With DFT-r2SCAN, we obtain for YFe2H3 (R-3m, No. 166) an average volume per atom of 10 A^3/atom.
With DFT (LDA), we obtain for ZrPtSi (Pnma, No. 62) an average volume per atom of 16 A^3/atom. In experiments on it, the volume is 16.17 Å³/atom (295 K, diffraction).
Calculations on InS (Pnma, No. 62) with r²SCAN+rVV10 yield an average volume per atom of 26 A^3/atom. In experiments on InS (Pnnm), the volume is 23.29 Å³/atom (diffraction).
Calculations on LuHfNbO6 (Pc, No. 7) with DFT-r2SCAN yield an average volume per atom of 12 A^3/atom.